r²SCAN+rVV10 predicts that Ba3BiN (P6_3/mmc, #194) has a nearest neighbours (Ba–N) of 2.68 Å and a nearest neighbours (Ba–Bi) of 3.81 Å.
r2SCAN gives Ti3NbRu (R3m, #160) a density of 6.957 g/cm³, a mean distance to the nearest neighbour of 2.647 Å, a lattice constant a of 4.479 Å, a lattice constant c of 13.91 Å, a mean distance from Ti to its 4 nearest neighbours of 2.715 Å and a mean distance from Nb to its 4 nearest neighbours of 2.633 Å.
TASK gives Ca3Ga4O9 (Cmm2, #35) a calculated band gap of 4.55 eV.
r2SCAN gives V2Fe2Co (Cmcm, #63) a nearest neighbours (Fe–Co) of 2.48 Å and a nearest neighbours (V–Fe) of 2.48 Å.
r²SCAN+U shifted to the HSE06 gap predicts that NiNb3(PO4)6 (P1, #1) has a refractive index at 589 nm (at 49° from b) of 1.86, a refractive index at 589 nm (at 27° from a) of 2.14 and a refractive index at 589 nm (at 27° from c) of 2.23.
r²SCAN+rVV10 predicts that La6BiSb3As2 (C2/m, #12) has a quadrupole coupling size (As) of 4.24 MHz and a highest NQR line (As) of 2.40 MHz.
r²SCAN shifted to the HSE06 gap gives Rb3Tl3PbO8 (R-3m, #166) a calculated onset above band gap of 0.64 eV, an onset of direct absorption at 10 per μm of 3.36 eV, a direct absorption at 589 nm of 0.00 per μm and an efficiency of an ideal solar cell 0.5 μm thick by direct absorption of 8.5 %.
r2SCAN gives RaCe2MnS5 (I4/mcm) an effective density of valence states at 300 K of 7e+20 per cm³, a distance to the next valence band of its spin of 0.00 eV and a distance to the valence top of the other spin of 0.85 eV.
r2SCAN predicts that Mg5Au4Ga (P4/mmm, #123) (remark: metallic, and in good metals electrons carry most of the heat) has a bulk over shear modulus of 2.68, a longitudinal sound speed of 3.65 km/s, a transverse sound speed of 1.82 km/s, a mean sound speed of 2.05 km/s, a Debye temperature of 234 K and a minimum lattice thermal conductivity of 0.60 W/(m K).
LDA predicts that GaAl4B6 (R-3m) has a shear modulus of 80 GPa and a Young's modulus of 205 GPa.
PET-OMAD-S (machine-learned potential) predicts that Cs3Ag3Sb2 (R-3m) has a lowest optical phonon at the zone centre (negative if imaginary) of 19.37 cm⁻¹.
r²SCAN+rVV10 predicts that the YF3(111) [Pnma]/KTbS2(10-11) [R-3m] interface has a work of separation of 0.97 J/m², a shortest distance across of 2.30 Å and an interface dipole of 0.44 eV.
r2SCAN gives zeta-V2O5 (C2/m) an energy above hull of 35 meV/atom, a cohesive energy of 5.81 eV/atom and a density of 3.46 g/cm³. In the lab, V2O5 (Pmmn) shows a cohesive energy of 5.56 eV per atom. In the lab, V2O5 (rhombic, Pmmn) shows a density of 3.357 g/cm³ (291 K).
r2SCAN gives TmBi2O4Cl (P4/mmm, #123) (at T = 600 K) a frequency below which heat is carried (50%) of 61 cm-1 and a frequency below which heat is carried (90%) of 335 cm-1.
r2SCAN predicts that Ti8NiAu3 (P4/mmm, #123) has a states at the Fermi level per eV per atom of its element (Ti 3d) of 0.49, a states at the Fermi level per eV per atom of its element (Ni 3d) of 0.38 and a states at the Fermi level per eV per atom of its element (Au 5d) of 0.075.
HSE06 gives a Si(Al) center (next to 9 Al and 3 Mo) in MoAl5 (R-3c, #167) (1 of 40 replaced) a density of states within about 0.4 eV of the Fermi level of 0.232 states/eV per atom.
HSE06 + SOC predicts that hole carriers in YAgS2 (P3m1, #156) has a Seebeck coefficient at 600 K (doping 1e+18 per cm³) of 710 μV/K, a Seebeck coefficient at 600 K (doping 1e+19 per cm³) of 512 μV/K, a Seebeck coefficient at 600 K (doping 1e+20 per cm³) of 315 μV/K and a Seebeck coefficient at 600 K (doping 1e+21 per cm³) of 130 μV/K.
PBE predicts that BaV2O6·H2O (P2_12_12_1, #19) has an isotropic shear modulus of 14.5 GPa, an isotropic Young's modulus of 35.9 GPa, an isotropic Poisson's ratio of 0.236, an elastic constant C11 of 51.3 GPa, an elastic constant C12 of 19.5 GPa and an elastic constant C13 of 13.9 GPa.
r²SCAN+rVV10 predicts that glassy Hf-Zr-O-N (cation ratio Hf:Zr = 54:46, N/(N+O) = 0.5) (remark: a learned potential made the glass) has a Cahill-Pohl minimum thermal conductivity at 300 K of 0.97 W/(m K), a Cahill-Pohl minimum thermal conductivity at high temperature of 1.1 W/(m K), a longitudinal speed of sound of 5.34 km/s and a transverse speed of sound of 2.77 km/s.
BLYP gives Cu3Au-type ScPt3 a formation energy of -1.09 eV per atom. Measurements on ScPt3 (Pm-3m) find a formation enthalpy of -380 kJ/mol.
r2SCAN predicts that a self-trapped hole (STH) in ZnInAlO4 (Cmcm, #63) has a trapping energy of 0.55 eV, a level above valence band of 1.76 eV and a distortion energy of 1.21 eV.
an independent-particle absorption spectrum (r²SCAN, shifted to G0W0's gap) gives Mg6GeO8 (Fm-3m) (gap: G0W0, wavelength: 150, thickness: 500) a calculated height of the onset of absorption above the band gap of 0.00 eV, a refractive index at 150 nm of 1.95 and a birefringence at 150 nm of 0.000.
r²SCAN+U predicts that LiFe(SeO4)Cl (P2_1/m, #11) has a mean electron effective mass of 0.71 electron masses.
r2SCAN gives Ca3Ni2Ge4 (C2/m, #12) a mean Bader charge (Ca) of 1.42 e, a mean Bader charge (Ni) of -0.63 e and a mean Bader charge (Ge) of -0.75 e.